Calculated properties

r²SCAN+U gives nickel(II) metavanadate (NiV2O6) (C2/c, No. 15) a thermal-conductivity-weighted median phonon mean free path Λ_50 at 300 K (Boltzmann transport, r2SCAN with Hubbard U) of 5.5 nm and a r2SCAN+U BTE 4ph share of heat-carrying phonon scattering at T = 300 K of 27.0 %.

DFT (r2SCAN) gives Sr3Ca3Pd4 (Amm2) an intensity reflection coefficient at 450 nm of 46 %, an intensity reflection coefficient at 550 nm of 50 %, an intensity reflection coefficient at 633 nm of 57 % and an intensity reflection coefficient at 650 nm of 58 %.

DFT (PBEsol) predicts that CoRhTa (P63/mmc, No. 194) has a lowest zone-center optical phonon frequency (negative if imaginary) of 74.31 cm^-1.

DFT (r2SCAN) gives Ca2GeP2 (Cmc21, No. 36) a volume per atom of 22.5 Å³/atom.

DFT (r2SCAN) predicts that CoRuGaSi (F-43m) has a CIELAB lightness L* of 74, a colour parameter a* of 1, a CIELAB b* of 0.00 and a C* (CIELAB color) of 1.

DFT (r2SCAN) gives the (14-1) surface of BiPO4 (C2/c) (remark: perhaps lowered by a distortion) a surface energy σ of 0.56 J m⁻².

AMSET without the carriers' screening of phonons (r²SCAN's bands fitted to HSE06's, with spin-orbit coupling) predicts that BeMgSi2P4 (I-4, No. 82) has a hole mobility at 900 K (AMSET) of 20 cm²/(V s), an AMSET-calculated p-type power factor maximized over carrier concentration at 900 K of 41.7 μW/(cm K²), a p-type Seebeck coefficient S (10¹⁹ cm⁻³, 900 K, AMSET) of 547 uV/K, a dimensionless figure of merit at 900 K, optimized over hole concentration, for an assumed phonon thermal conductivity of 1.83, a hole drift mobility along the second-best axis at T = 900 K from AMSET of 20 cm²/(V s) and a Fröhlich scattering rate for holes in the pristine material at 900 K of 85.9 per ps.

PBEsol+DMFT gives a Sb atom occupying a W lattice site in CrWO4 (Cmmm, No. 65) (sublattice concentration 1/4) (remark: not the ground state) a maximum long-time d-shell magnetic moment in the paramagnetic phase of 2.940 μ_B and a maximum equal-time d-shell moment of 3.099 μ_B.

rMS-RPBEl gives SnPb5Se4Te2 (Pm, No. 6) an average DOS within approximately ±0.4 eV of the Fermi level of 0.244 states/eV per atom.

DFT (r2SCAN) predicts that NiMg2Y (Cmcm, No. 63) has an avg. Bader vol. (Y) of 19.4 Å^3, an avg. Bader vol. (Mg) of 11.5 Å^3 and an avg. Bader vol. (Ni) of 39.5 Å^3.

DFT (r2SCAN) gives the (11-20) ordered Hg0.5Zn0.5S surface (R3m, No. 160) (7.9 Å thick layer) a surface electron affinity χ of 4.38 eV.

DFT (r2SCAN) predicts that BeZrB (P63/mmc, No. 194) (spin-orbit: if heavy) has a r2SCAN electron-phonon resistivity at 300 K in the lowest-resistivity direction, including any SOC correction of 13.72 μΩ·cm, a r2SCAN electrical resistivity anisotropy ratio (max/min, including any SOC correction) of 1.10, a ρ_ph(77 K) from Ziman's formula (r2SCAN, with any SOC correction) of 1.01 μΩ·cm, a phonon-limited TCR at 300 K of 0.464 % per K, an electron Drude lifetime τ_D at T = 300 K from r2SCAN, with spin–orbit correction if any of 11.0 fs and a Drude plasma frequency from r2SCAN, SOC-corrected where applicable of 5.60 eV.

r²SCAN+U gives ScVP2O8 (C2/m, No. 12) (T/K = 300) a third-order anharmonic force in classically sampled thermal configurations as a percent of the harmonic force of 13, a percentage contribution of four-phonon processes to the scattering of heat-carrying phonons of 4 and a tunnelling contribution as a percentage of thermal conductivity of 3.

r²SCAN+rVV10 predicts that Ba2LiNaBr6 (P21/c, No. 14) has a Ba 5p orbital occupancy per atom of 6.0, a barycentre of the filled part of the Ba 5p band referenced to the valence band edge E_v of -11.18 eV, a Br 4p orbital occupancy per atom of 5.8 and a barycentre of the filled part of the Br 4p band referenced to the valence band edge E_v of -1.12 eV.

DFT (r2SCAN) gives Zr4P3S (R-3m, No. 166) an interband contribution to ε_2 at 3 eV of 9.0 and an interband contribution to ε_2 at 5 eV of 8.6.

r²SCAN + spin-orbit coupling predicts that Ba3Sb2O (Pbam, No. 55) (remark: The undoped crystal's own electrons and holes change the coefficient by 10 μV/K or more up to 10¹⁸ per cm³ at 600 K and up to 10¹⁹ at 900 K, and the second set's often at heavier doping and lower temperature too. Those values, of which some even have their sign reversed, hang on the gap, and on giving electrons and holes the same relaxation time. r2SCAN usually makes a gap too narrow. HSE06 gives these bands a gap of 0.90 eV) has a relaxation-time-normalized electrical conductivity of the undoped crystal parallel to the c axis at 300 K of 1.4e-05 ×10¹⁸ per Ω m s, a relaxation-time-normalized electrical conductivity of the undoped crystal parallel to the c axis at 600 K of 0.021 ×10¹⁸ per Ω m s and a relaxation-time-normalized electrical conductivity of the undoped crystal parallel to the c axis at 900 K of 0.28 ×10¹⁸ per Ω m s.

DFT (r2SCAN) gives the (11-3) surface of Cs2Na2IrO4 (C2/m) a surface energy σ of 0.43 J m⁻².

r²SCAN + spin-orbit coupling predicts that holes in Ca2Ti2SnO8 (C2/m) has a maximum power factor per unit relaxation time (PF/τ) at 300 K of 21 ×10¹⁰ W/(m K² s), a maximum power factor per unit relaxation time (PF/τ) at 600 K of 29 ×10¹⁰ W/(m K² s) and a maximum power factor per unit relaxation time (PF/τ) at 900 K of 30 ×10¹⁰ W/(m K² s).

r²SCAN+rVV10 gives an I41/a CaZnF4(101)/I-42d CuGaS2(101) stack an interfacial work of separation of 1.03 J m⁻², a shortest interatomic distance across the interface of 1.85 angstrom and an interfacial dipole shift of -0.137 eV.

DFT (r2SCAN) gives VMnNiS4 (Imma, No. 74) a Fermi-level DOS projected onto Ni 3d orbitals (per eV per Ni atom) of 0.52, a Fermi-level DOS projected onto Mn 3d orbitals (per eV per Mn atom) of 0.12, a Fermi-level DOS projected onto V 3d orbitals (per eV per V atom) of 0.59 and a Fermi-level DOS projected onto S 3p orbitals (per eV per S atom) of 0.13.

DFT (PBEsol) gives Au5Ta (P4/mmm, No. 123) a lowest zone-center optical phonon frequency (negative if imaginary) of 42.91 cm^-1 and an electron mean free path (EMFP) at 300 K of 10.92 nm.

SevenNet-l3i5 (machine-learned potential) predicts that MnRb2I6 (Fm-3m, No. 225) has a formation energy of -0.96 eV atom⁻¹.

DFT (r2SCAN) predicts that InCuPd4P (P4/mmm, No. 123) has a ρλ product along the least favorable axis of 15.8 ×10⁻¹⁶ Ω m².

r²SCAN+rVV10 gives Ga2GeBi (I-42d) a Fermi-level DOS projected onto Ga 4s orbitals (per eV per Ga atom) of 0.017, a Fermi-level DOS projected onto Ga 4p orbitals (per eV per Ga atom) of 0.34, a Fermi-level DOS projected onto Ge 4s orbitals (per eV per Ge atom) of 0.009, a Fermi-level DOS projected onto Ge 4p orbitals (per eV per Ge atom) of 0.56, a Fermi-level DOS projected onto Bi 6s orbitals (per eV per Bi atom) of 0.006 and a Fermi-level DOS projected onto Bi 6p orbitals (per eV per Bi atom) of 0.75.

r²SCAN+rVV10 gives the (10-10) surface of CaAl2As2 (P63/mmc) a surface energy σ of 0.89 J m⁻².

r²SCAN+U predicts that Ag2GaCrF8 (Cmmm) has a conduction-band effective mass of 0.61 m_e.

DFT (r2SCAN) predicts that Ga2ScCa (P4/mmm, No. 123) has a CIELAB lightness L* of 81, a colour parameter a* of -3, a CIELAB b* of 1 and a C* (CIELAB color) of 3.

DFT (r2SCAN) predicts that SnNi2Hf2 (Cmmm, No. 65) has a formation energy of -0.53 eV atom⁻¹.

DFT (r2SCAN) predicts that Al2Rh2Sr (P4/nmm, No. 129) has a volume per atom of 19.0 Å³/atom.

SevenNet-0 (machine-learned potential) predicts that ZnNaRbO2 (C2/c, No. 15) has a lowest zone-center optical phonon frequency (negative if imaginary) of 56.54 cm^-1.

hybrid DFT (HSE06) predicts that Ni2In-type barium difluoride (4 GPa) has a calculated minimum direct band gap of 8.095 eV, a harmonic average of the effective mass of holes over crystal directions of 2.161 m_e and a median optical excitation energy of 15.40 eV. In experiments on BaF2 (Fm-3m) at ambient pressure, the smallest direct gap is 11.0 eV (far-UV reflectance).

DFT (r2SCAN) gives In2ZnLa (Cmcm, No. 63) a shortest Zn–In distance of 2.88 angstrom and a shortest La–In distance of 3.27 angstrom.